First-principles data

Within r2SCAN, AgSbS2 [Pnma] is found to have a calculated minimum direct band gap with spin-orbit coupling of 1.46 eV. Experiment gives AgSbS2 (miargyrite, monoclinic, Cc) a band gap of 1.72 eV (powder, diffuse reflectance spectroscopy).

Within r2SCAN+rVV10, Tl2H2S [C2/m] is found to have a calculated minimum direct band gap with spin-orbit coupling of 1.54 eV.

MgAu2F8 (magnesium gold fluoride) [I-4] was studied in r2SCAN, where its calculated minimum direct band gap with spin-orbit coupling equals 2.63 eV.

Na6UMo4O18 (sodium uranium molybdenum oxide) [P-1] was studied in r2SCAN, where its calculated minimum direct band gap with spin-orbit coupling equals 2.46 eV.

Within r2SCAN+rVV10, C10H9I3N2 [P-1] is found to have a calculated minimum direct band gap with spin-orbit coupling of 1.49 eV.

Within r2SCAN, SnGe(PO4)2 [C2/m] is found to have a calculated minimum direct band gap with spin-orbit coupling of 4.64 eV.

BaAs2Te2Se6 [P-1] was studied in r2SCAN+rVV10, where its calculated minimum direct band gap with spin-orbit coupling equals 0.93 eV.

La2SiO4Te [Pbcm] was studied in r2SCAN, where its calculated minimum direct band gap with spin-orbit coupling equals 2.48 eV.

Within r2SCAN+rVV10, Ag2HgCl4 [I-42m] is found to have a calculated minimum direct band gap with spin-orbit coupling of 1.41 eV.

CuSc2NpO8 (copper scandium neptunium oxide) [C2/m] was studied in r2SCAN, where its calculated minimum direct band gap with spin-orbit coupling equals 0.73 eV.

Bi5Ga3Cl12 (bismuth gallium chloride) [R-3c] was studied in r2SCAN+rVV10, where its calculated minimum direct band gap with spin-orbit coupling equals 1.65 eV.

Na4OI2 [I4/mmm] was studied in r2SCAN, where its calculated minimum direct band gap with spin-orbit coupling equals 2.98 eV.

Within r2SCAN+rVV10, RbAuGeS3 [C2/m] is found to have a calculated minimum direct band gap with spin-orbit coupling of 1.89 eV.

Ag2SnTe2 [Pm] was studied in r2SCAN+rVV10, where its calculated minimum direct band gap with spin-orbit coupling equals 0.32 eV.

Within r2SCAN+rVV10, tetragonal Tl3PbBr5 is found to have a calculated minimum direct band gap with spin-orbit coupling of 2.49 eV.

Within r2SCAN+rVV10, Sr2SiTe2Se2 [P21/m] is found to have a calculated minimum direct band gap with spin-orbit coupling of 1.53 eV.

Cs2Cu2ZrTe4 (cesium copper zirconium telluride) [C222] was studied in r2SCAN+rVV10, where its calculated minimum direct band gap with spin-orbit coupling equals 1.73 eV.

Within r2SCAN+rVV10, TlGeCl2F [P21/m] is found to have a calculated minimum direct band gap with spin-orbit coupling of 3.36 eV.

Within r2SCAN+rVV10, K3Tl2Br5 (potassium thallium bromide) [C2/m] is found to have a calculated minimum direct band gap with spin-orbit coupling of 3.62 eV.

Within r2SCAN+rVV10, Rb2ZrTe3 (rubidium zirconium telluride) [C2/c] is found to have a calculated minimum direct band gap with spin-orbit coupling of 1.12 eV.

Within r2SCAN+rVV10, Cs10Po4S [I4/m] is found to have a calculated minimum direct band gap with spin-orbit coupling of 1.42 eV.

Within r2SCAN, Rb3In3SnO8 (rubidium indium tin oxide) [R-3m] is found to have a calculated minimum direct band gap with spin-orbit coupling of 2.91 eV.

Within r2SCAN, K3Tl3PbO8 (potassium thallium lead oxide) [R-3m] is found to have a calculated minimum direct band gap with spin-orbit coupling of 1.42 eV.

InGa2PaBr8 [P2/m] was studied in r2SCAN+rVV10, where its calculated minimum direct band gap with spin-orbit coupling equals 0.67 eV.

Within r2SCAN+rVV10, BaLaAuTeSe2 [Cmcm] is found to have a calculated minimum direct band gap with spin-orbit coupling of 1.39 eV.

olivine-type Ca2SnS4 was studied in r2SCAN+rVV10, where its calculated minimum direct band gap with spin-orbit coupling equals 2.76 eV.